First-principles data

Formula	Symmetry	Case	Theory	Remark	Calculated smallest direct gap [eV]	measured
alpha-quartz silicon dioxide	-	biaxially strained by +1% in the (0001) plane	PBEsol	-	5.958	unstrained SiO2 (P42/mnm): optical gap 8.75 eV (single crystal, 290 K, optical absorption threshold)
Ga7AlN8	P-4m2	-	HSE06@PBE	-	3.251	-
Sr2PbTiO6	P4mm	+1% uniaxial strain along [100], other dimensions held	PBE	-	1.457	-
rubidium bromide (RbBr)	Fm-3m	keeping the KBr lattice	GW (G0W0@PBE)	-	7.233	unstrained RbBr (Fm-3m): band gap 7.5 eV (at an uncertain temperature)
Al2 As1 Ga1 P2	P3m1	biaxially strained by +1.5% in the (10-10) plane	GW (G0W0@PBE)	-	1.848	-
Be1 Se1 Te1 Zn1	R3m	-	HSE06@PBE	-	2.329	-
tetragonal BaO2	I4/mmm	+1.2% biaxial strain in the (001) plane	r²SCAN	-	2.679	-
zinc-blende ZnS	F-43m	-1% biaxial strain in the (001) plane	mBJ	-	3.793	unstrained ZnS (zincblende, F-43m): band gap 3.68 eV (300 K)
Ge1 Hf1 O8 Ti2	P422	-	PBEsol	-	0.562	-
ordered Ge₀.₂₅Si₀.₇₅	P3m1	(0001) plane strained biaxially by -3%, remaining dimensions unchanged	HSE06@PBE	-	1.738	-
rock salt sodium bromide	-	-	GW (G0W0@PBE)	-	6.761	band gap 7.5 eV (NaCl structure)
Al2 N4 Sc1 Y1	P4mm	-	PBEsol	doubtful: the gap is so narrow that the bands may be crossed or inverted	0.128	-
Be1 S2 Zn1	P-4m2	uniaxial strain ∥ [100]: -3.6%	HSEsol	-	3.890	-
Be2C	Fm-3m	+1.6% biaxial strain in the (001) plane	PBEsol	-	3.822	-
NaInO2	R-3m	-	PBE+U	-	0.891	NaInO2 (rhombohedral delafossite, R-3m): band gap 3.9 eV (powder, diffuse reflectance spectroscopy)
sphalerite zinc telluride	-	P = 3 GPa	HSE06@PBE	-	2.501	ZnTe (F-43m) at ambient pressure: band gap 2.26 eV (bulk)
magnesium antimonide (Mg₃Sb₂)	P-3m1	P = 4 GPa	HSE06@PBE	-	1.800	-
ilmenite-type zinc metastannate	-	-	B3LYP	-	3.650	band gap 3.7 eV (powder, optical absorption)
NaCl-type strontium selenide	-	-	PBE+D3(BJ)	-	2.745	smallest direct gap 4.47 eV (NaCl structure, 2 K, at X)
ordered In₀.₂₅Ga₀.₅Al₀.₂₅P	Cm	-	LDA	-	0.989	-
CdCl2-type cadmium(II) bromide	R-3m	-	LDA	-	2.830	band gap 4.47 eV
boron subphosphide (B₆P)	R-3m	biaxially strained by -1.2% in the (0001) plane	PBEsol	-	2.477	-
ordered SnS₀.₅Se₁.₅	Pm	+2.4% strain along the [001] axis, no transverse cell relaxation	PBE+D3(BJ)	doubtful: the k-points may have missed a band edge, or a crossing of bands	0.820	-
InGaAl2N4	P-42m	-	r²SCAN	-	2.383	-
CaF2	Fm-3m	at 8 GPa	HSE06	-	10.28	CaF2 (fluorite, Fm-3m) at ambient pressure: smallest direct gap 11.7 eV (single crystal, Γ15-Γ1 interband transition, above exciton peak, reflection spectra)
Al1 In1 N3 Sc1	P3m1	uniaxial strain ∥ [0001]: +1%	GW (G0W0@PBEsol)	-	3.489	-
GaScN2	R3m	on the lattice of GaAlN2	PBEsol	-	3.314	-
wurtzite BeO	P63mc	-	HSE06@PBE	-	9.507	band gap 10.6 eV
Al4P3As	R3m	-	PBE	-	2.243	-
rutile stannic oxide	P4₂/mnm	initial structure: rutile	MS2	-	1.377	band gap 3.7 eV (n-type)
magnesium orthosilicate (Mg₂SiO₄)	Fd-3m	P = 2.5 GPa	revTPSS	-	5.127	Mg2SiO4 (forsterite, Pnma) at ambient pressure: band gap 8.7 eV (300 K, normal-incidence specular reflectance)
ordered Hf₀.₅Zr₀.₅O₂	P-4m2	biaxially strained by +3.6% in the (001) plane	GW (G0W0@PBE)	-	5.126	-